Computed values

amorphous Sn65In28Ga7 oxide was studied in r²SCAN+rVV10 (remark: a learned potential made the glass), where its specific heat capacity in the harmonic approximation at 500 K equals 0.440 J/g·K and its specific heat capacity in the harmonic approximation at 600 K equals 0.454 J/g·K.
Y₃Pt₈Cu (R3m, rhombohedral) was studied in DFT (r2SCAN), where its ρλ product along the least favorable axis equals 15.3 ×10⁻¹⁶ Ω m².
Within DFT (r2SCAN), Sr₂Ag₂Zn (C2/m, monoclinic) is found to have an Ag 4d orbital occupancy per atom of 9.9, an Ag 4d-band center vs. EF (occupied states) of -5.06 eV, a Zn 3d orbital occupancy per atom of 10 and a Zn 3d-band center vs. EF (occupied states) of -7.49 eV.
Within r²SCAN+U, CuCr₂WO₈ (Cmmm, orthorhombic) is found to have a saturation magnetic polarisation Js of 0.29 T and a spin polarisation at the Fermi level of 100 %.
Sc3TlO (Pm-3m) was studied in DFT (PBEsol), where its V/N equals 17.0 Å³/atom.
The (001) surface of BeSiAsP (Cc, monoclinic) (outermost layer half a layer of AsP, subsurface BeSi, from the bulk band edges) was studied in hybrid DFT (HSE06), where its E_vac − E_VBM equals 6.02 eV.
Ta₅Mo (Cmmm, orthorhombic) (under 16 GPa) was studied in r²SCAN-L, where its N(E) within ~0.2 eV of EF equals 1.066 states/eV per atom.
Within DFT (r2SCAN), LaMnAl₆ (P4/mmm, tetragonal) (ferromagnetic (100) sheets with alternating magnetization) is found to have a N(E) within ~0.4 eV of EF of 0.419 states/eV per atom, a maximum local spin moment of 2.939 Bohr magnetons and an energy referenced to the solution from a ferromagnetic initial guess of 93.45 meV per Mn atom.
Within r²SCAN+rVV10, Sc₄Bi₃As (Cmmm, orthorhombic) is found to have a nearest-neighbour bond length d(Sc–As) of 2.81 angstrom and a nearest-neighbour bond length d(Sc–Bi) of 2.93 angstrom.
Within PET-MAD-S 1.6 (machine-learned potential), Cs2K2BeAs2 (R-3m) is found to have a bulk modulus of 16 GPa.
Within DFT (r2SCAN), Y₅GeSi₂ (I4/mcm, tetragonal) is found to have an electric field gradient Vzz at Ge of 1.87 ×10²¹ V/m², an EFG asymmetry (Ge) of 0.00, a size of the Ge NMR quadrupolar coupling CQ of 8.86 MHz, a highest Ge NQR frequency of 1.48 MHz, an electric field gradient Vzz at Si of 2.98 ×10²¹ V/m² and an EFG asymmetry (Si) of 0.48.
BaSnOsO₆ (C2, monoclinic) was studied in DFT (r2SCAN), where its calculated VBM–CBM gap equals 0.00 eV.
Zr₆Fe₂Ir (Immm, orthorhombic) was studied in DFT (r2SCAN), where its average net Bader charge per Zr atom equals 1.05 e, its average net Bader charge per Fe atom equals -1.73 e and its average net Bader charge per Ir atom equals -2.81 e.
La₃BiN (Pm3̄m, cubic) was studied in r²SCAN+rVV10, where its real part ε1 of the complex permittivity for 633 nm light equals -0.68 and its imaginary part of the dielectric function at 633 nm equals 8.2.
Sr₈NiMn₂N₈ (C2/m, monoclinic) was studied in hybrid DFT (HSE06), where its calculated Eg (direct) equals 0.86 eV.
Au₂SeBr₃ (P1̄, triclinic) was studied in r²SCAN+rVV10, where its energy above hull (E_hull) equals 30 meV per atom, its cohesive energy of the solid equals 2.60 eV/atom, its density equals 6.98 g/cm^3 and its E_form (SOC) equals -0.132 eV/atom.
Within DFT (PBEsol), Pb3TeSeI2 (Cm) is found to have an effective mass of electrons of 0.29 m_0.
wurtzite CdTe (P63mc) (at 2 GPa) was studied in hybrid DFT (HSE06), where its calculated VBM–CBM gap equals 1.71 eV. When CdTe (P63mc) is measured, the band gap is 1.47 eV (film, UV-Vis absorption).
Within DFT (r2SCAN), CaMgSi₂O₆ (C2/c, monoclinic) is found to have a Si 3p orbital occupancy per atom of 0.9, a silicon 3p band centre (filled states only, valence band top at zero) of -3.90 eV, an O 2p orbital occupancy per atom of 5.3 and an oxygen 2p band centre (filled states only, valence band top at zero) of -2.10 eV.
Within DFT (r2SCAN), Ag₅ZnF₈ (I4̄, tetragonal) is found to have a NV (300 K) of 1.1e+20 per cm³, an energy offset ΔE to the next same-spin valence band of 0.28 eV and a magnitude of the VBM offset between spin channels of 0.27 eV.
Zn₂VO₄ (C2/m, monoclinic) was studied in hybrid DFT (HSE06), where its calculated Eg (direct) equals 2.92 eV.
Within DFT (r2SCAN), Ca2Pd3Ga4Al (P-4m2) is found to have a CIELAB lightness L* of 85, an a* coordinate in CIELAB color space of 5, a yellowness (b*) of 12 and a C* of 13.
RbSrNbS₄ (P2₁/m, monoclinic) was studied in r²SCAN+rVV10, where its V/N equals 29.3 Å³/atom.
MoO(PO4) (Pnma) was studied in r²SCAN+U, where its nearest-neighbour bond length d(P–O) equals 1.53 angstrom and its nearest-neighbour bond length d(Mo–O) equals 1.69 angstrom.
Within r²SCAN+rVV10, FrCuPaSe₃ (Cmcm, orthorhombic) is found to have a selenium 4p band centre (filled states only, valence band top at zero) of -3.47 eV.
Electrons in omeiite (OsAs2) (Pnnm) was studied in HSE06 + SOC, where its max. power factor/τ (T = 300 K) equals 15 ×10¹⁰ W/(m K² s), its max. power factor/τ (T = 600 K) equals 51 ×10¹⁰ W/(m K² s) and its max. power factor/τ (T = 900 K) equals 93 ×10¹⁰ W/(m K² s).
monoclinic Nb₂O₅(100) with an orthorhombic Ta₃N₅(001) overlayer was studied in r²SCAN+rVV10, where its work of separation W_sep equals 1.32 J/m^2, its shortest interatomic distance across the interface equals 1.92 angstrom and its interfacial dipole energy equals 0.181 eV.
Co₂MnS₄ (P4₁22, tetragonal) was studied in hybrid DFT (HSE06), where its calculated energy gap for one spin direction equals 1.72 eV.
A substitutional beryllium impurity at the indium site (BeIn) in ZnInGaO₄ (R3m, rhombohedral) was studied in DD-RSH-CAM, where its E(0/−1) - E_VBM equals 2.21 eV and its E_CBM - E(0/−1) equals 2.26 eV.
Within GW (G₀W₀@r²SCAN), TeSe₂ (C2, monoclinic) is found to have a calculated lowest direct band-gap energy E_dir of 1.758 eV.
Ag3Mn(PO4)2 (P-1) was studied in r²SCAN+U, where its Pugh ratio (K/G) equals 2.88, its speed of longitudinal sound waves equals 4.99 km s⁻¹, its sound velocity vT (shear mode) equals 2.43 km s⁻¹, its average sound speed v_avg equals 2.73 km s⁻¹, its T_Debye equals 354 K and its minimum lattice thermal conductivity κ_min equals 1.0 W/(m·K).
Within DFT (r2SCAN), Cu2CdSiS2Se2 (C2) is found to have an orientationally averaged effective hole mass (harmonic average) of 0.457 m_0, a G_VRH of 28.54 GPa, an isotropic Young's modulus in the Voigt–Reuss–Hill (VRH) scheme of 75.88 GPa, a polycrystalline Poisson's ratio ν (Hill average) of 0.329 and a longitudinal sound velocity vl (polycrystalline) of 4.774 km s⁻¹.